First-principles data

PbCl2-type tin(II) chloride / r²SCAN+rVV10 / mean atomic volume 26.9 Å^3/atom [experiment: volume 26.49 Å³/atom (diffraction)]
Na2ZnGeS4 (space group I-4) / r²SCAN+rVV10 / mean atomic volume 22.2 Å^3/atom
AgAl (space group P3m1) / DFT-PBEsol / mean atomic volume 16.3 Å^3/atom [experiment: AgAl (R-3m): volume 17.18 Å³/atom (diffraction)]
AlAu₂Lu (space group Fm-3m) / DFT (r2SCAN) / mean atomic volume 18.8 Å^3/atom
CGeNb₃ (space group Cmcm) / DFT (r2SCAN) / mean atomic volume 14.8 Å^3/atom
Li₂S₃U (space group C2/m) / DFT (r2SCAN) / mean atomic volume 20.1 Å^3/atom
MgHgS2 (space group P-4m2), -2% uniaxial strain along [001] / PET-MAD-S 1.6+D3(BJ) (machine-learned potential) / mean atomic volume 23.9 Å^3/atom
Heusler Pd₂ScSn (space group Fm-3m) / DFT-PBEsol / mean atomic volume 17.1 Å^3/atom [experiment: volume 17.19 Å³/atom (diffraction)]